Calculated properties

At the r2SCAN with HSE06 band edges level, a Sn substitutional on Bi (SnBi) in monoclinic bismuth gallium iridium sulfide (BiGaIr₂S₆) (P2₁/m) shows a number of unpaired spins in charge state 0 of 1 and a number of unpaired spins in charge state -1 of 0.00.
According to DFT (r2SCAN), tetragonal intermetallic CaZn₂Sn₂ (P4/nmm) has a real relative permittivity (n² − k²) at 633 nm of 11 and an imaginary part of the dielectric constant at a wavelength of 633 nm of 27.
At the DFT (r2SCAN) level, the (100) surface of RbZnPO4 (P21) shows a surface ionization energy of 5.48 eV.
According to hybrid DFT (HSE06), monoclinic bismuth selenide (P2₁/m) (remark: without LO-TO splitting) has a highest optical phonon frequency at Γ of 180 cm^-1. As measured, Bi2Se3 (R-3m) has a highest zone-centre phonon of 173 cm⁻¹ (Raman).